Computed values

PBEsol+DMFT gives tetragonal KNi2Se2 (I4/mmm) (remark: doubtful: differences from other cells or methods may come from unequal k-meshes, smearings or other settings) an electronic heat capacity coefficient γ of 19.490 mJ/(mol K²). As measured, KNi2Se2 (I4/mmm) has a Sommerfeld coefficient of 44 mJ/(mol K²) (with a mass enhanced only at low temperatures, from 2 to 10 K, by heat capacity, on a powder).
PBEsol+DMFT gives trigonal PdAuSb2 (P-3m1) an electronic heat capacity coefficient γ of 3.824 mJ/(mol K²).
PBEsol+DMFT gives Ni2AuIn (P4/mmm) an electronic heat capacity coefficient γ of 3.492 mJ/(mol K²).
PBEsol+DMFT gives tetragonal Rh2PdZn3 (P4/mmm) (pressurized to 12 GPa) an electronic heat capacity coefficient γ of 5.514 mJ/(mol K²).